crystal, symmetry, case, functional, remark, result, experimental value
tetragonal yttrium niobate (YNbO₄), I4₁/amd, strained +4.5% in shear between [100] and [001], r2SCAN+D3(BJ)-ATM, -, theoretical minimum vertical band gap 4.600 eV, "YNbO4 (C2/c): optical gap = 4.4 eV (at an unstated temperature, from Tauc plots of transmittance, on a single crystal)"
rhombohedral S6 Sn1 Ti1 Zr1, R3, +2% isotropic strain within the (0001) plane, HSE12s, -, theoretical minimum vertical band gap 1.740 eV, -
orthorhombic Bi1 Li6 O8 Ta1, Fmm2, uniaxially strained by -3% along [010], M06-HF, -, theoretical minimum vertical band gap 10.37 eV, -
orthorhombic zinc telluride (ZnTe), Pnma, at 0.5 GPa, SCAN, -, theoretical minimum vertical band gap 1.789 eV, "ZnTe (cubic, F-43m) at ambient pressure: band gap = 2.28 eV (300 K, direct)"
monoclinic C₂H₂Cl₄, P2₁/c, -, rVV10, -, theoretical minimum vertical band gap 4.887 eV, -
Mo3Se2S2Te2, Cm, at 1.5 GPa, hybrid DFT (HSE06), -, theoretical minimum vertical band gap 1.640 eV; hole conductivity effective mass (directional harmonic mean) 0.839 m_e, -
tetragonal Cs1 Na2 S4 Ta1, I4̄2m, -, hybrid DFT (HSE06), -, theoretical minimum vertical band gap 3.570 eV, -
orthorhombic C4 Si3 Zr1, Amm2, with the lattice vectors of TiSi₃C₄, sX-LDA, -, theoretical minimum vertical band gap 2.143 eV, -
tetragonal O6 Ru2 Zn1, P4₂/mnm, "(1 0 1) face, film thickness 8.1 Å", hybrid DFT (HSE06), doubtful, theoretical minimum vertical band gap 0.521 eV, -
Ga3PAsSb, Cm, -, vdW-DF-cx, -, theoretical minimum vertical band gap 0.353 eV, -
orthorhombic Mg14 O24 Si5, Pbam, -1% isotropic strain within the (001) plane, HISS, -, theoretical minimum vertical band gap 8.096 eV, -
BiSbTe3, Pmn21, -, r2SCAN+D3(BJ), -, theoretical minimum vertical band gap 0.810 eV, -
rhombohedral Cd4 Hg1 S1 Se4, R3m, "(0001) plane strained biaxially by +1.6%, remaining dimensions unchanged", hybrid DFT (HSE06), -, theoretical minimum vertical band gap 0.900 eV; E(ε) − E(0) 5.261 meV/atom; mean in-plane stress σ_∥ (positive = tensile) 1.796 GPa, -
monoclinic Be1 Cd5 S3 Te3, Cm, -, r2SCANh, -, theoretical minimum vertical band gap 1.743 eV, -
monoclinic Bi3 Sb1 Se2 Te4, Pm, +1% isotropic strain within the (010) plane, DFT (r2SCAN), -, theoretical minimum vertical band gap 0.479 eV, -
HfSnGe2O8, I-4, -, mBJ, -, theoretical minimum vertical band gap 4.257 eV, -